Within rev-vdW-DF2, GeAsSe in Pnna (+4.5% uniaxial strain along [100], other dimensions held) is found to have an E_strained − E_unstrained of 9.656 meV/atom and a tension-positive uniaxial stress of 2.656 GPa.
Within r2SCAN+rVV10, Pd(AsF6)2 in P-1 is found to have a Pd phonon band center of 184 cm^-1, an As phonon band center of 337 cm^-1 and a F phonon band center of 359 cm^-1.
TlInSiF6 in P3m1 was studied in DFT-r2SCAN, where its nearest-neighbour Si–F distance equals 1.70 Å, its nearest-neighbour In–F distance equals 2.88 Å and its nearest-neighbour Tl–F distance equals 2.95 Å.
Within DFT-r2SCAN, CsPa(AsO4)2 in P-3m1 is found to have an electric field gradient V_zz at Cs of 6.76 ×10²¹ V/m², a (V_xx − V_yy)/V_zz at the Cs site of 0.00, a Cs quadrupolar coupling magnitude of 0.561 MHz, a position of the highest-frequency peak in the cesium NQR spectrum of 0.120 MHz, an electric field gradient V_zz at Pa of -0.86 ×10²¹ V/m² and a (V_xx − V_yy)/V_zz at the Pa site of 0.00.
Ir7Pt in Fm-3m was studied in DFT-r2SCAN, where its ⟨q_Bader⟩(Ir) equals 0.02 e and its ⟨q_Bader⟩(Pt) equals -0.11 e.
Within DFT-HSE06, a (0 0 1)-oriented LTT La2NiO4 surface (terminated by 2 O over 2 La, from the bulk band edges) is found to have a valence band maximum below the vacuum level of 4.10 eV.
KSnVO5 in C2/c was studied in DFT-HSE06, where its calculated energy band gap equals 3.81 eV.
Sn5AsTe4 in I4 was studied in r2SCAN+rVV10, where its wavelength of the dip in R(λ) equals 500 nm and its reflectivity at the dip wavelength equals 66 %.
CsLiSnBr4Cl2 in C2 was studied in DFT-HSE06, where its lowest zone-center optical phonon frequency (negative if imaginary) equals 25.13 cm^-1.
CaNb2O6 in Pbcn was studied in DFT-r2SCAN (remark: without LO-TO splitting), where its highest optical phonon frequency at Γ equals 907 cm^-1. Experiment gives it a highest zone-centre phonon of 904 cm⁻¹ (powder, FT-Raman at room temperature).
Within DFT-r2SCAN, Ba2Ca3Pd2 in C2/m is found to have an elastic constant C44 of 14.0 GPa, an elastic constant C55 of 9.2 GPa, an elastic constant C66 of 15.7 GPa, an elastic constant C15 of 2.3 GPa, an elastic constant C25 of -0.4 GPa and an elastic constant C35 of 5.3 GPa.
SbS2 in C2/m was studied in r2SCAN+D4, where its total magnetic moment per atom equals 0.00 μ_B/atom.
Within DFT-r2SCAN, antiperovskite Fe3SnN is found to have a total magnetic moment per atom of 1.31 μ_B/atom.
NaSr2YF8 in I-4m2 was studied in r2SCAN shifted to the HSE06 gap, where its threshold energy for direct absorption of 1 per micrometer equals 9.35 eV, its calculated optical absorption onset relative to E_g equals 0.37 eV, its threshold energy for direct absorption of 10 per micrometer equals 9.87 eV, its absorption coefficient at 589 nm from direct transitions equals 0.00 per μm and its η_max of an ideal 0.5 μm thick solar cell (direct transitions only) equals 0.0 %.
Within DFT-PBEsol, a (1 1 0)-oriented RbHgBr3 surface in C2/m (8.3-Å-thick slab) is found to have a specific surface energy of 0.08 J/m2.
Zr3O2 in Amm2 was studied in DFT-r2SCAN, where its heat of formation equals -2.33 eV per atom.
Within rVV10, InSe in C2/m (uniaxially strained by -1.5% along [001]) (remark: doubtful: it relaxed to a cell whose proportions differ from the given one's by over 8%) is found to have a lowest zone-center optical phonon frequency (negative if imaginary) of 48.93 cm^-1.
Within DFT-r2SCAN, Y6AuIn5 in Cmmm is found to have a 4d orbital population per Y atom (occupied states) of 2.1, an yttrium 4d band centre (filled states only, Fermi level at zero) of -2.11 eV, a 5d orbital population per Au atom (occupied states) of 9.6, a gold 5d band centre (filled states only, Fermi level at zero) of -4.71 eV, a 5s orbital population per In atom (occupied states) of 1.2 and an indium 5s band centre (filled states only, Fermi level at zero) of -5.91 eV.
CsLuFeO3 in Cmcm was studied in r2SCAN+U, where its mean atomic volume equals 17.8 A^3/atom.
Cobalt substituting for copper in SrCuBi in P6_3/mmc (sublattice concentration 1/8) was studied in DFT-HSE06 (remark: doubtful: it includes the strain energy of another functional's geometry), where its substitutional energy equals 0.83 eV.
Within r2SCAN + SOC, TaFe3B2 in P6/mmm is found to have a Fe orbital moment for magnetization along the c axis of 0.055 μB and a Fe orbital moment for magnetization along the a axis of 0.058 μB.
Zr5Ni4P4 in I4/m was studied in DFT-r2SCAN, where its nearest-neighbour Ni–P distance equals 2.27 Å and its nearest-neighbour Zr–P distance equals 2.70 Å.
Within r2SCAN+rVV10, ErAgTe2 in P-421m is found to have an elastic constant C11 of 73.2 GPa, an elastic constant C12 of 35.8 GPa, an elastic constant C13 of 40.6 GPa, an elastic constant C33 of 68.2 GPa, an elastic constant C44 of 29.1 GPa and an elastic constant C66 of 40.5 GPa.
Conduction-band electrons in CsSbS2 in P2_1/c was studied in r2SCAN + SOC, where its 300 K Seebeck coefficient when doped to 1e+18 carriers per cubic centimeter equals -551 μV K⁻¹, its 300 K Seebeck coefficient when doped to 1e+19 carriers per cubic centimeter equals -353 μV K⁻¹, its 300 K Seebeck coefficient when doped to 1e+20 carriers per cubic centimeter equals -161 μV K⁻¹ and its 300 K Seebeck coefficient when doped to 1e+21 carriers per cubic centimeter equals -13 μV K⁻¹.
AgSc(CO3)2 in C2/c was studied in DFT-r2SCAN, where its Bader volume averaged over Ag sites equals 19.7 Å^3, its Bader volume averaged over Sc sites equals 8.3 Å^3, its Bader volume averaged over C sites equals 2.8 Å^3 and its Bader volume averaged over O sites equals 12.8 Å^3.
rock-salt TbN(100) on rhombohedral Ga7Te10(01-12) was studied in r2SCAN+rVV10, where its interfacial work of separation equals 0.95 J/m2, its shortest film–substrate distance equals 1.89 Å and its interface dipole equals -2.13 eV.
Within r2SCAN + SOC, Li2MgPb in Fm-3m (remark: The undoped crystal's own electrons and holes change the coefficient by 10 μV/K or more up to 10²¹ per cm³ at 300 K, up to 10²¹ at 600 K and up to 10²¹ at 900 K, and the second set's often at heavier doping and lower temperature too. Those values hang on the overlap, and on giving electrons and holes the same relaxation time. r2SCAN can close a real gap. HSE06 gives these bands no gap) is found to have a Seebeck coefficient S (undoped, DOS scattering, 300 K) of -1 μV K⁻¹, a Seebeck coefficient S (undoped, DOS scattering, 600 K) of -4 μV K⁻¹ and a Seebeck coefficient S (undoped, DOS scattering, 900 K) of -6 μV K⁻¹.
Within DFT-r2SCAN, Ba2Nb2O7 in Cmc2_1 (remark: signs depend on the cell's orientation) is found to have a r51 (ionic) of -40.5 pm/V, a r33 (ionic) of -14.7 pm/V, a r13 (ionic) of -6.09 pm/V, a r23 (ionic) of -3.62 pm/V and a r42 (ionic) of -1.18 pm/V.
CaMgGa6 in Pmm2 was studied in DFT-r2SCAN, where its minimum Ga–Ga interatomic distance equals 2.57 Å, its nearest-neighbour Mg–Ga distance equals 2.94 Å and its nearest-neighbour Ca–Ga distance equals 3.03 Å.
SrZnIn in Pnma was studied in DFT-r2SCAN, where its energy width ΔE of the hyperbolic window equals 0.00 eV and its average interband dielectric loss factor ε″ over the 800–2500 nm band equals 27.
Within DFT-r2SCAN, Tb2OSeF2 in P6_3/m is found to have an electron mass m* in the basal (ab) plane of 4.3 m_0 and a conduction-band effective mass along c of 1.1 m_0.
Se vacancy in MgCdZn2Se4 in I-42m was studied in DD-RSH-CAM, where its E(2+/0) - E_VBM equals 1.71 eV and its E_CBM - E(2+/0) equals 1.38 eV.